N12-SX predicts that CsGaSe3 (Cc, No. 9) has a calculated direct band gap of 2.923 eV. When CsGaSe3 (P21/c) is measured, the optical gap is 2.17 eV (at an unstated temperature, by diffuse reflectance, on a powder).